{"compound": "Zr2N2Po", "space_group": "P63/mmc", "method": "HSE06", "volume [Å³ per atom]": 17}
{"compound": "trigonal MgCdZnO₃ (magnesium cadmium zinc oxide)", "space_group": "No. 156", "method": "r2SCAN", "volume [Å³ per atom]": 13}
{"compound": "monoclinic SrMg₃Ag₉ intermetallic", "space_group": "No. 12", "method": "r2SCAN", "volume [Å³ per atom]": 20}
{"compound": "Ti3VMo2Ru2N4", "space_group": "C2", "method": "r2SCAN", "volume [Å³ per atom]": 12}
{"compound": "monoclinic ZrSnO₄ (zirconium tin oxide)", "space_group": "No. 14", "method": "r2SCAN", "volume [Å³ per atom]": 13}
{"compound": "monoclinic Sr₇Ga₁₆CrTe₁₆Se₁₆", "space_group": "No. 3", "method": "r2SCAN", "volume [Å³ per atom]": 30}
{"compound": "triclinic TeS", "space_group": "No. 1", "system": "under 2 GPa", "method": "r2SCAN", "remark": "doubtful: it relaxed to a cell whose proportions differ from the given one's by over 8%", "volume [Å³ per atom]": 27}
{"compound": "monoclinic Ta₃NiO₈ (tantalum nickel oxide)", "space_group": "No. 8", "method": "HSE06", "volume [Å³ per atom]": 13}
{"compound": "monoclinic Ti₆AlSn intermetallic", "space_group": "No. 11", "method": "r2SCAN", "volume [Å³ per atom]": 17}
{"compound": "YMoFe", "space_group": "R-3m", "method": "r2SCAN", "volume [Å³ per atom]": 18}
{"compound": "hexagonal MnPdP (manganese palladium phosphide)", "space_group": "No. 189", "method": "PBEsol", "remark": "not the ground state", "volume [Å³ per atom]": 13}
{"compound": "monoclinic PaReAl₂ intermetallic", "space_group": "No. 11", "method": "r2SCAN", "volume [Å³ per atom]": 19}
{"compound": "tetragonal ScV₄C₄H", "space_group": "No. 87", "method": "r2SCAN", "volume [Å³ per atom]": 10}
{"compound": "tetragonal cadmium telluromolybdate (CdMoTeO₆)", "space_group": "No. 113", "method": "r2SCAN+rVV10", "volume [Å³ per atom]": 14, "expt.": "volume 14.07 Å³/atom (293 K, diffraction)"}
{"compound": "monoclinic MnGeSi₂N₅", "space_group": "No. 11", "method": "r2SCAN", "volume [Å³ per atom]": 11}
{"compound": "orthorhombic La₃Sc₂AsS₆", "space_group": "No. 36", "method": "r2SCAN+rVV10", "volume [Å³ per atom]": 25}